Formula, Symmetry, Case, Method, Remark, Result, lab value
cubic MnFeIrGa, "F-43m, #216", -, r2SCAN meta-GGA, -, mean atomic volume 14 Å³/atom, -
orthorhombic ordered In0.2Al0.8Sb, "Imm2, #44", "antimony-on-aluminum antisite, 4d site at (0, 0.2, 0.0)", r2SCAN+rVV10 with HSE06 band edges, further charges may be stable, PL band width W(300 K) for electron capture by the +1 state 0.18 eV, -
tetragonal Zn3BeS4, "I-42m, #121", -, r2SCAN meta-GGA, signs depend on the cell's orientation, piezoelectric tensor component e14 -0.07 C m⁻²; piezoelectric tensor component e36 -0.05 C m⁻², -
monoclinic Mg2Pd4Zn3, "C2/m, #12", -, r2SCAN meta-GGA, -, average Bader charge of Mg 1.60 e; average Bader charge of Pd -0.93 e; average Bader charge of Zn 0.18 e, -
Ca2Pd5Bi, I4mm, -, r2SCAN meta-GGA, -, spectral width of the indefinite-permittivity range 0.00 eV; average interband dielectric loss factor ε″ over the 800–2500 nm band 39, -
orthorhombic Ra3ThSe7, "Imm2, #44", -, r2SCAN+rVV10, -, mean atomic volume 33 Å³/atom, -
rhombohedral SnZnSi2O6, "R3, #146", -, rev-vdW-DF2, -, m_e* 0.93 m_0, -
ScCo4Zn, F-43m, -, HSE06 hybrid DFT, -, net spin moment 1.0 μB/atom, -
orthorhombic Bi2SiO5, "Cmc21, #36", +1.2% shear deformation between [001] and [010], GGA-PBEsol, -, static dielectric constant ε_0 31, "unstrained Bi2SiO5 (orthorhombic, Cmc21): static permittivity 30"
hexagonal Mg14ZnSi, "P-6m2, #187", -, r2SCAN meta-GGA, -, "lightness (L*) 95; color coordinate a* 0.00; CIELAB b* (+ yellow, − blue) 0.00; C* (CIELAB color) 0.00", -
Sr3B2N4, Immm, -, r2SCAN meta-GGA, -, mean atomic volume 16 Å³/atom, -
monoclinic ordered BaAu3In0.5Ga0.5, "C2/m, #12", -, r2SCAN meta-GGA, -, reflectivity (450 nm) 56 %; reflectivity (550 nm) 61 %; reflectivity (633 nm) 64 %; reflectivity (650 nm) 63 %, -
monoclinic Sc2TiP3, "C2/m, #12", -, r2SCAN meta-GGA, -, zz component of the Ti electric-field-gradient tensor in its principal axis system -0.40 ×10²¹ V/m²; (V_xx − V_yy)/V_zz at the Ti site 0.25; magnitude of the Ti quadrupole coupling constant 2.40 MHz; highest-frequency Ti NQR line 0.511 MHz, -
tetragonal Sr2LaIn, "P4mm, #99", -, r2SCAN meta-GGA, -, reflectivity (450 nm) 50 %; reflectivity (550 nm) 55 %; reflectivity (633 nm) 61 %; reflectivity (650 nm) 62 %, -
orthorhombic Pb4Sn2Sb2O13, "C2221, #20", temperature: 300, Boltzmann equation in r2SCAN, -, "mean κ_lat at room temperature obtained by solving the phonon Boltzmann equation with r2SCAN force constants 1.31 W/(m K); worst-direction phonon thermal conductivity k_ph at room temperature (Boltzmann transport, r2SCAN) 1.24 W/(m K); κ_ph anisotropy ratio (max/min, 300 K, r2SCAN-BTE) 1.15; mean fractional phonon linewidth ⟨Γ/ω⟩ at room temperature from r²SCAN 4.2 %; off-diagonal share of κ_lat at room temperature with the r2SCAN meta-GGA 48 %", -
triclinic C16H4Br4N4, "P-1, #2", -, PET-OMAD-S+D3(BJ) (machine-learned potential), doubtful: it relaxed to a cell whose proportions differ from the given one's by over 8%, arithmetic mean of the Voigt and Reuss shear moduli 6.10 GPa; Young's modulus E in the Hill approximation 16.20 GPa; isotropic Poisson ratio (VRH) 0.328, -
tetragonal Ag2HgI4, "I-42m, #121", "(101)-oriented surface, 22.6 Å slab", HSE12s, doubtful: it includes the strain energy of another functional's geometry, surface energy 0.1 J m⁻², -
eta2-CuAl, -, -, GGA-PBEsol, -, modulus of elasticity in shear 75 GPa; Young modulus 189 GPa, Young's modulus 155 GPa
wurtzite AlN, -, silicon–magnesium defect pair (Si_Al–Mg_Al), HSE06 hybrid DFT, -, M_tot (q = +1) 1 Bohr magnetons; M_tot (q = 0) 0 Bohr magnetons, -
triclinic CoNi3H6, "P1, #1", -, r2SCAN meta-GGA, -, net spin moment 0.0 μB/atom, -
rhombohedral Rb3Ce3CdS8, "R-3m, #166", -, r2SCAN+rVV10, -, NN Ce–S separation 2.76 Å; NN Cd–S separation 2.79 Å; NN Rb–S separation 3.31 Å, -
trigonal Ca3Cu2Sn2P4, "P-3m1, #164", -, r2SCAN+rVV10, -, "lightness (L*) 72; color coordinate a* -2; CIELAB b* (+ yellow, − blue) -4; C* (CIELAB color) 4", -
rhombohedral ZnGeF6, "R-3, #148", at 600 kelvin, r2SCAN meta-GGA, -, phonon thermal conductivity 2.9 W/(m K); lattice thermal conductivity κ_pure of isotopically pure material 2.9 W/(m K); κ_L at 100 nm grain size 2.5 W/(m K); lattice thermal diffusivity 0.87 mm²/s; C_V/V 3.31 MJ/(m³ K); C_v-weighted anharmonic phonon linewidth as % of frequency 6.5, -
monoclinic GeS, "P21/m, #11", conduction-band electrons, r2SCAN + spin-orbit coupling, "The undoped crystal's own electrons and holes change the coefficient by 10 μV/K or more up to 10¹⁹ per cm³ at 600 K and up to 10¹⁹ at 900 K, and the second set's often at heavier doping and lower temperature too. Those values hang on the gap, and on giving electrons and holes the same relaxation time. r2SCAN usually makes a gap too narrow. HSE06 gives these bands a gap of 0.47 eV", absolute Seebeck coefficient S(T = 900 K) at doping level N = 1e+18 cm⁻³ -22 μV K⁻¹; absolute Seebeck coefficient S(T = 900 K) at doping level N = 1e+19 cm⁻³ -143 μV K⁻¹; absolute Seebeck coefficient S(T = 900 K) at doping level N = 1e+20 cm⁻³ -128 μV K⁻¹, -